DFT results

crystal; space group; case; theory; result; measured
Se3 Sn1 Sr2; #44; -; r2SCAN+rVV10; formation energy -1.72 eV per atom; -
BN; F-43m; +2.4% uniaxial strain along [110]; GGA-PBEsol; "lowest optical phonon at the zone centre (negative if imaginary) 989.2 cm⁻¹; mean lattice thermal conductivity at 300 K 772.9 W/(m K); mean lattice thermal conductivity at 300 K with a single isotope of each element 1623 W/(m K)"; unstrained BN (cubic, F-43m): thermal conductivity 749 W/(m K) (300 K)
Al4AsPS3; P-6m2; -; GGA-PBE; "density of states within about 0.4 eV of the Fermi level 0.159 states/eV per atom; shear modulus (Hill average) 14.67 GPa; Young's modulus (Hill average) 41.33 GPa; elastic constant C11 150.6 GPa; elastic constant C12 72.27 GPa; elastic constant C13 39.33 GPa"; -
2H-zinc(II) sulfide; -; +1.5% (0001) biaxial strain; r²SCAN; volume 20.0 Å³ per atom; unstrained ZnS (P63mc): volume 19.81 Å³/atom (diffraction)